| Compound | Symmetry | Case | Theory | Remark | Result | experiment |
|---|---|---|---|---|---|---|
| Zn$_2$SeBr$_2$ | Cmc2$_1$, no. 36 | - | HSE06+D3 | - | volume per atom 26.0 A^3/atom | - |
| B2 YMg | Pm-3m | - | DFT-PBEsol | - | electronic DOS in a window of about ±0.2 eV centered on the Fermi energy 1.239 states/eV per atom; average Fermi velocity 2.919 10⁵ m/s; Hill shear modulus 21.51 GPa; isotropic Young's modulus in the Voigt–Reuss–Hill (VRH) scheme 55.39 GPa; C$_{11}$ 54.29 GPa; C$_{12}$ 38.08 GPa | shear modulus = 26.8 GPa (Voigt average from measured stiffnesses), C11 = 53.3 GPa, C12 = 36.4 GPa |
| zinc-blende boron phosphide | F-43m, no. 216 | - | DFT-PBE | - | C$_{44}$ 184.7 GPa; VRH Poisson's ratio 0.124; H$_V$ (empirical estimate) 24.49 GPa; speed of sound (longitudinal, polycrystalline) 11.31 km/s; transverse acoustic velocity v$_T$ in polycrystalline form 7.410 km/s; Debye temperature from elastic constants 1063 K | C44 = 160 GPa (zincblende, 298 K, Brillouin scattering), Poisson's ratio = 0.19, Vickers hardness = 33 GPa (indentation), Debye temperature = 985 K |
| ilmenite silver antimonate | - | - | DFT-r2SCAN | - | ΔH$_f$ -1.13 eV per atom | - |
| Ba$_2$MnIF$_5$ | Immm, no. 71 | - | DFT-HSE06 | - | volume per atom 20.2 A^3/atom | - |
| Mn$_3$O$_2$S | C222$_1$, no. 20 | - | DFT-PBE | - | calculated energy band gap 0.96 eV | - |
| K$_2$MnIrO$_6$ | Fm-3m, no. 225 | - | DFT-r2SCAN | - | ρ 6.18 g/cm3; E$_{coh}$ 4.31 eV per atom; Fermi-level density of states 0.27 per eV per atom | - |
| gallium(III) arsenide (GaAs) | - | - | bond-order (force field) | - | volume per atom 22.7 A^3/atom | volume = 22.59 Å³/atom (diffraction) |
| Ba$_4$Bi$_2$O | I4mm, no. 107 | - | DFT-PBE | - | magnetization M 0.00 Bohr magnetons per atom | - |
| Au2TiIn | Fm-3m | - | DFT-PBE | - | magnetization M 0.00 Bohr magnetons per atom | - |
| CrWCl$_6$ | R3, no. 146 | - | r2SCAN+U+rVV10 | - | magnetization M 0.75 Bohr magnetons per atom | - |
| RbLi2LaF6 | P4/mmm, tetragonal | - | DFT-r2SCAN | - | magnetization M 0.00 Bohr magnetons per atom | - |
| Cs$_3$SbF$_6$ | I4, no. 79 | - | DFT-HSE06 | - | calculated minimum direct energy gap 5.65 eV | - |
| TiNi$_6$Al | P4/mmm, no. 123 | - | DFT-r2SCAN | the magnetic order is undecided | maximum local magnetic moment 0.20 μB; magnetisation μ$_{0M}$ 0.07 T; absolute spin polarisation at the Fermi level 74 %; energy of the lowest non-ferromagnetic order relative to the ferromagnetic state 2 meV per magnetic atom | - |
| α-diplatinum silicide | - | - | PW91 | doubtful: it includes the strain energy of another functional's geometry | ΔH$_f$ -0.70 eV per atom | formation enthalpy = -190 kJ/mol, or -0.64 eV/atom (298.15 K, calorimetry) |
| Cr4B9 | R3m | - | DFT-PBE | - | ρ 5.05 g/cm3; energy relative to competing phases 21 meV/atom; E$_{coh}$ 5.97 eV per atom; Fermi-level density of states 0.33 per eV per atom | - |
| Cs$_2$CdO$_2$ | I4/mmm, no. 139 | - | r2SCAN+rVV10 | - | volume per atom 27.4 A^3/atom | - |
| LaNbO4 | P21/c | - | DFT-r2SCAN | - | calculated energy band gap 3.75 eV | LaNbO4 (monoclinic fergusonite, C2/c): band gap = 4.35 eV (powder, UV-vis diffuse reflectance) |
| rhombohedral aluminium carbide | R-3m, no. 166 | under 10 GPa | DFT-PBE | - | m$_e$* 0.35 mₑ | - |
| KCoSnO$_4$ | P2/c, no. 13 | - | r2SCAN+U | - | ρ 4.71 g/cm3; energy relative to competing phases 24 meV/atom | - |
| KI3 | C2/m | - | rev-vdW-DF2 | - | calculated minimum direct energy gap 1.17 eV | - |
| K$_4$Po$_2$Te | R-3m, no. 166 | - | r2SCAN+rVV10 | - | magnetization M 0.00 Bohr magnetons per atom | - |
| hexagonal YPdAl | - | - | DFT-r2SCAN | - | magnetization M 0.00 Bohr magnetons per atom | - |
| Cd$_2$SeCl$_2$ | P-3m1, no. 164 | - | r2SCAN+D4 | or more | hole effective mass in the heaviest direction 50 mₑ | - |